Task: estimate the r²SCAN result for LaNiGa [P21/c].
Answer: unscreened plasma energy of free electrons 2.25 eV, least unscreened plasma energy over polarisations 1.89 eV, lowest plasmon 12.64 eV, sunlight absorbed by an opaque piece 45 %, daylight through a 10 nm film 23 % and width of hyperbolic range 0.00 eV

Task: estimate the r2SCAN+rVV10 result for C10H8N8 [P-1].
Answer: nearest neighbours (H–N) 1.02 Å, nearest neighbours (C–H) 1.08 Å and nearest neighbours (C–N) 1.33 Å

Task: estimate the r2SCAN+rVV10 result for SnSb3Te6 [Cm].
Answer: states at the Fermi level per eV per atom of its element (Sn 5s) 0.43, states at the Fermi level per eV per atom of its element (Sn 5p) 0.078, states at the Fermi level per eV per atom of its element (Sb 5s) 0.056, states at the Fermi level per eV per atom of its element (Sb 5p) 0.077, states at the Fermi level per eV per atom of its element (Te 5s) 0.006 and states at the Fermi level per eV per atom of its element (Te 5p) 0.35

Task: estimate the r2SCAN+rVV10 result for the HfO2(100) (polar orthorhombic hafnia structure)/Cr(110) interface.
Answer: spacing 1.54 Å

Q: What does r2SCAN+rVV10 give for the (001) surface of Y3Ni4Zn2 [Amm2] (no spin)?
A: The surface energy is 1.55 J/m2.

Q: What does r2SCAN+U give for CaCuO2 [Cmcm]?
A: The bulk modulus is 116 GPa.
In experiments on CaCuO2 (P4/mmm), the bulk modulus is 96 GPa.

Q: What does HSE06 give for Y4SiSe3 [Pm-3m]?
A: The calculated band gap is 0.00 eV.

Q: What does r2SCAN + spin-orbit coupling give for electron carriers in Ca3Si2P4 [P21/c] (remark: The undoped crystal's own electrons and holes change the coefficient by 10 μV/K or more up to 10¹⁸ per cm³ at 900 K, and the second set's often at heavier doping and lower temperature too. Those values hang on the gap, and on giving electrons and holes the same relaxation time. r2SCAN usually makes a gap too narrow. HSE06 gives these bands a gap of 1.52 eV)?
A: The highest power factor over relaxation time (300 K) is 12 ×10¹⁰ W/(m K² s), the highest power factor over relaxation time (600 K) is 28 ×10¹⁰ W/(m K² s) and the highest power factor over relaxation time (900 K) is 45 ×10¹⁰ W/(m K² s).

Q: What does v2-sregTM give for MnIn [Pm-3m] (remark: not the ground state)?
A: The density of states within about 0.2 eV of the Fermi level is 0.684 states/eV per atom, the mean Fermi velocity is 4.099 10⁵ m/s, the spin polarisation near the Fermi level is -59.65 % and the largest spin moment on one atom is 3.475 μB.

Task: estimate the PBEsol result for CuInW2O8 [C2/c].
Answer: hole mass (harmonic mean over directions) 1.635 m_e

Task: estimate the r²SCAN result for Mn2Ru4GaGe [R-3m].
Answer: reflectance (450 nm) 55 %, reflectance (550 nm) 55 %, reflectance (633 nm) 54 % and reflectance (650 nm) 54 %

Q: What does r2SCAN with HSE06 band edges give for a Cd vacancy (V_{Cd}) in CdPdF6 [R-3] (remark: further charges may be stable)?
A: The unpaired electrons (charge 0) is 2, the unpaired electrons (charge -1) is 1 and the unpaired electrons (charge -2) is 0.00.

Q: What does MACE-MPA-0 (machine-learned potential) give for DyAgCu3Au [R3m]?
A: The lowest optical phonon at the zone centre (negative if imaginary) is 65.41 cm⁻¹.

Task: estimate the r2SCAN+rVV10 result for Bi2TeS2 [R3m].
Answer: mean electron effective mass 0.31 m_e

Q: What does r²SCAN give for AgSbOSe [P21]?
A: The energy above hull is 89 meV/atom, the cohesive energy is 3.31 eV/atom, the density is 5.95 g/cm³ and the formation energy with spin-orbit coupling is -0.601 eV/atom.

Task: estimate the r2SCAN + spin-orbit coupling result for Ru2HfSi [Fm-3m] (remark: The undoped crystal's own electrons and holes change the coefficient by 10 μV/K or more up to 10¹⁹ per cm³ at 600 K and up to 10¹⁹ at 900 K, and the second set's often at heavier doping and lower temperature too. Those values hang on the gap, and on giving electrons and holes the same relaxation time. HSE06 gives these bands a gap of 0.80 eV).
Answer: undoped Seebeck coefficient with scattering by density of states (300 K) 463 μV/K, undoped Seebeck coefficient with scattering by density of states (600 K) 236 μV/K and undoped Seebeck coefficient with scattering by density of states (900 K) 173 μV/K